With PBEsol, we obtain for rock-salt BaTe (-2% isotropic strain within the (110) plane) a compression modulus of 36 GPa. Measurements on unstrained BaTe (Fm-3m) find a bulk modulus of 35.8 GPa.
With PBEsol, we obtain for TiMo2B6 (space group R-3m) a compression modulus of 296 GPa.
With r²SCAN, we obtain for L12 Pt3In (space group Pm-3m) a compression modulus of 220 GPa.
Calculations on TaB2 (space group P63/mmc, no. 194) with r²SCAN yield a compression modulus of 295 GPa. As measured, TaB2 (AlB2-type hexagonal, P6/mmm) has a bulk modulus of 336.3 GPa (powder, equation of state from high-pressure X-ray diffraction).
With r2SCAN+rVV10, we obtain for Hf3Ni3Sb4 (space group Cm, no. 8) a compression modulus of 113 GPa.
With PBEsol, we obtain for Li2CN2 (space group I4/mmm) a compression modulus of 52 GPa.
Calculations on GdMg2 (space group Fd-3m) with PBE yield a compression modulus of 38 GPa.
Calculations on HgNi2Te3 (space group P-3m1, no. 164) with r2SCAN+rVV10 yield a compression modulus of 54 GPa.
Calculations on AlB2N2P (space group I-4m2, no. 119) with PBEsol yield a compression modulus of 217 GPa.
Calculations on β-Li3N (uniaxially strained by -1.5% along [1-100]) with PBEsol yield a compression modulus of 71 GPa.
Calculations on Li4BeN2 (space group Immm) with r²SCAN yield a compression modulus of 55 GPa.
Calculations on L21 ScPd2Ga with PET-OMAD-S (machine-learned potential) yield a compression modulus of 134 GPa.
Calculations on Cd2VO3(PO4) (space group P21/m) with r2SCAN+U yield a compression modulus of 105 GPa.
With PBEsol, we obtain for ordered Cd0.5Zn0.5S (space group P-4m2, no. 115) (+2.4% isotropic strain within the (001) plane) a compression modulus of 65 GPa.
With PBE, we obtain for L10 PdZn a compression modulus of 141 GPa.
Calculations on Rb4ClF3 (space group Pm-3m) with PBE yield a compression modulus of 20 GPa.
Calculations on SiC (space group P3m1, no. 156) with PET-OMAD-S (machine-learned potential) yield a compression modulus of 213 GPa. Experiment gives SiC (phase not stated) a bulk modulus of 224 GPa.
With r²SCAN, we obtain for KNi5BeAs2 (space group P4/mmm) a compression modulus of 70 GPa.
With r²SCAN, we obtain for shandite Rh3Sn2S2 (space group R-3m, no. 166) a compression modulus of 118 GPa.
With PBEsol, we obtain for HfSnO4 (space group I41md, no. 109) a compression modulus of 208 GPa.
With PBE, we obtain for TbNiGa2 (space group Cmcm, no. 63) a compression modulus of 92 GPa.
Calculations on wurtzite BeTe (space group P63mc) with PET-OMAD-S (machine-learned potential) yield a compression modulus of 59 GPa. In the lab, BeTe (zinc blende (B3), F-43m) shows a bulk modulus of 66.8 GPa (powder, 300 K).
With PBEsol, we obtain for rock-salt BaSe (space group Fm-3m, no. 225) a compression modulus of 40 GPa. When BaSe (Fm-3m) is measured, the bulk modulus is 43.4 GPa.
With r2SCAN+rVV10, we obtain for TlCr3O8 (space group C2/m, no. 12) a compression modulus of 39 GPa.